Simulation summary

formula	space group	case	theory	result	experimental value
wolframite-type NiMoO4	P2/c	-2% biaxial strain in the (001) plane	r2SCAN meta-GGA	largest single-site spin moment (m_max) 1.618 Bohr magnetons; strain energy 8.232 meV/atom; average in-plane stress (tensile positive) -6.098 GPa	unstrained NiMoO4 (C2/m): ordered moment = 1.45 μB (for Ni, 1.5 K, neutron powder diffraction)
FeBr2·4H2O	P21/c	-	r²SCAN+U+rVV10	vibrational free energy at 50 K 184 meV/atom; vibrational free energy at 100 K 182 meV/atom; vibrational free energy at 200 K 171 meV/atom; vibrational free energy at 298 K 155 meV/atom; vibrational free energy at 600 K 75 meV/atom; vibrational free energy at 1000 K -73 meV/atom	-
InPd₁₂Sb₃	P4/mmm	-	r2SCAN meta-GGA	mean atoms-in-molecules (AIM) basin volume for Pd 16.0 Å^3; mean atoms-in-molecules (AIM) basin volume for In 14.9 Å^3; mean atoms-in-molecules (AIM) basin volume for Sb 17.1 Å^3	-
Sc6WO12	R-3	-	r²SCAN + SOC	valence-band spin splitting 0.00 meV; k-linear spin-splitting coefficient of the valence band 0.00 eV Å; energy separation of the spin-split conduction bands 0.00 meV; conduction-band spin-splitting constant α 0.00 eV Å	-
CaLaAuSe3	P21/m	-	r²SCAN+rVV10	electric field gradient Vzz at Ca 1.43 ×10²¹ V/m²; EFG asymmetry (Ca) 0.58; Ca quadrupolar coupling constant CQ (absolute value) 1.41 MHz; highest Ca NQR frequency 0.292 MHz; electric field gradient Vzz at La 1.14 ×10²¹ V/m²; EFG asymmetry (La) 0.22	-
Co₃Ni₂Pd	Amm2	-	PET-OMat-S (machine-learned potential)	formation energy from the elements 0.0 eV atom⁻¹	-
C₂₆H₁₂Br₄GaS₁₄	P2₁/m	+1.6% biaxial strain in (001), no Poisson relaxation	DFT-LDA	D(E) averaged from about 0.4 eV below to about 0.4 eV above EF 0.059 states/eV per atom	-
BaCd₂O₈P₂	R3̄	-	HSE06 hybrid DFT	computed VBM–CBM gap 4.5 eV	-